Calculated properties

C$_5$H$_4$O$_2$N$_4$ (space group P$\bar{1}$) was studied in r2SCAN+rVV10, where its elastic stiffness constant C$_{44}$ equals 10.0 GPa, its elastic stiffness constant C$_{55}$ equals 24.2 GPa, its elastic stiffness constant C$_{66}$ equals 5.1 GPa, its elastic stiffness constant C$_{14}$ equals -5.1 GPa, its elastic stiffness constant C$_{15}$ equals -3.2 GPa and its elastic stiffness constant C$_{16}$ equals 6.0 GPa.
Fe$_6$CdSi (space group R$\bar{3}$m) was studied in PBEsol, where its calculated bandgap equals 0.00 eV.
InGe$_6$Se$_8$ (space group R$\bar{3}$) was studied in r2SCAN+rVV10, where its size of the Ge NMR quadrupolar coupling C$_Q$ equals 27.7 MHz and its position of the highest-frequency peak in the germanium NQR spectrum equals 4.55 MHz.
Ti$_4$CAs$_2$P (space group P$\bar{3}$m1) was studied in r2SCAN, where its unscreened plasma energy of the conduction electrons equals 3.17 eV, its minimum principal-axis bare plasma energy ħω_p,min equals 2.51 eV, its lowest plasmon excitation energy equals 20.03 eV, its solar absorptivity of the opaque material equals 47 %, its luminous transmittance of a 10 nm thick film equals 26 % and its width of the photon-energy range with hyperbolic dispersion equals 0.00 eV.
Within r2SCAN, TiW (space group Fd$\bar{3}$m) is found to have a DOS at the Fermi level (SOC included) of 1.33 per eV per atom and a cohesive energy with SOC of 6.13 eV/atom.
Within TASK, Li2Sn3GeTe6 (space group C2/m) is found to have a N(E) within ~0.4 eV of E$_F$ of 0.323 states/eV per atom.
Within HSE06, a (110)-oriented MgRuCoSi surface (space group F$\bar{4}$3m) (10.3 Å thin film) is found to have an E$_{vac}$ − E$_F$ of 4.12 eV.
Within r2SCAN+rVV10, a (10$\bar{1}$0)-oriented wurtzite InN surface (space group P6$_3$mc) is found to have an E$_{vac}$ − E$_{VBM}$ of 5.27 eV.
LaYCo17 (space group R3m) was studied in r2SCAN, where its La 5d partial density of states at the Fermi level per eV per La atom equals 0.46, its La 4f partial density of states at the Fermi level per eV per La atom equals 0.086, its Y 4d partial density of states at the Fermi level per eV per Y atom equals 0.55 and its Co 3d partial density of states at the Fermi level per eV per Co atom equals 0.85.
Cs$_2$RbNpF$_8$ (space group I$\bar{4}$m2) was studied in r2SCAN, where its net magnetic moment μ equals 0.17 μB per atom.
TiW$_2$N$_3$ (space group Cm) was studied in PBEsol+DMFT, where its largest long-lived d-shell local moment in the paramagnetic state equals 0.005 μ_B, its max. d-shell μ$_{inst}$ equals 1.438 μ_B and its effective mass enhancement equals 1.033.
Cu(PF$_6$)F (space group Imma) was studied in r2SCAN, where its elastic stiffness constant C$_{11}$ equals 95.5 GPa, its elastic stiffness constant C$_{12}$ equals 17.3 GPa, its elastic stiffness constant C$_{13}$ equals 9.4 GPa, its elastic stiffness constant C$_{22}$ equals 66.3 GPa, its elastic stiffness constant C$_{23}$ equals 17.7 GPa and its elastic stiffness constant C$_{33}$ equals 12.0 GPa.
GaCrV3Se8 (space group R3m) (at 600 K) was studied in r2SCAN, where its median phonon MFP for thermal transport equals 42 nm, its median phonon group velocity (heat-carrying modes) equals 2.5 km s⁻¹ and its median relaxation time of heat-carrying phonons equals 15 ps.
Within r2SCAN with HSE06 band edges, the H$_{i}$ defect in Rb$_2$SbB$_3$O$_8$ (space group P2$_1$/c) (in the growth regime where the defect forms most readily) is found to have a formation energy (charge +1, Fermi level at VBM) of -2.07 eV, a formation energy (charge 0, Fermi level at VBM) of 2.06 eV and a formation energy (charge -1, Fermi level at VBM) of 5.41 eV.
The P$_{S}$ defect in beta-In$_2$S$_3$ (Wyck. 16h, x/a = 0, y/b = 0.02, z/c = 0.41) was studied in r2SCAN with HSE06 band edges, where its charge-state transition level (0/+1) referenced to the VBM equals 0.36 eV, its charge-state transition level (0/+1) under the CBM equals 1.51 eV, its charge-state transition level (−1/0) referenced to the VBM equals 0.64 eV and its charge-state transition level (−1/0) under the CBM equals 1.23 eV.
Hg$_2$Zn$_2$SeTe$_3$ (space group P$\bar{4}$m2) was studied in LDA, where its V/N equals 28.5 Å3/atom.
Within r2SCAN, Pd$_{12}$Sn$_3$Ge (space group P4/mmm) is found to have an electric field gradient (EFG) V$_{zz}$ at germanium nuclei of -0.91 ×10²¹ V/m², a (V$_{xx}$ − V$_{yy}$)/V$_{zz}$ at the Ge site of 0.00, a size of the Ge NMR quadrupolar coupling C$_Q$ of 4.31 MHz and a position of the highest-frequency peak in the germanium NQR spectrum of 0.718 MHz.
PbTiO$_3$ (space group C2/m) was studied in r2SCAN+rVV10, where its electron effective mass equals 5.80 m0.
Within r2SCAN, a (111)-oriented C15 LaMg$_2$ surface (3 Mg termination above La) is found to have an E$_{vac}$ − E$_F$ of 3.78 eV.
MnP-type IrSi (space group Pnma) was studied in PBEsol, where its calculated bandgap equals 0.00 eV.
Within r2SCAN+rVV10, silicon-carbon glass (46 at.% Si and 54 at.% C, 2.310 g/cc) (remark: a learned potential made the glass) is found to have a minimum thermal conductivity at 300 K (Cahill-Pohl model) of 1.4 W/m-K, a high-temperature amorphous limit of thermal conductivity (Cahill–Pohl) of 2.1 W/m-K, a longitudinal sound speed c$_L$ of 9.36 km s⁻¹ and a transverse sound velocity of 6.03 km s⁻¹.
ferberite (FeWO$_4$) was studied in r2SCAN+U (remark: Two compounds that might be among its lowest competing phases, W8O21 (from the Materials Project, space group Pbam, with 116 atoms in its primitive cell) and W25O73 (from the Materials Project, space group P2/c, with 196 atoms in its primitive cell), went uncalculated, so the energy above the hull may be too low), where its energy above the hull (EAH) equals 0.0 meV per atom.
Within r2SCAN, Pt$_2$AuAl (space group P4/mmm) is found to have an electronic DOS at the Fermi energy of 0.24 per eV per atom.
Within PBEsol, CdHgZn2Se4 (space group Cm) (-2% uniaxial strain along [100]) is found to have a V/N of 25.1 Å3/atom.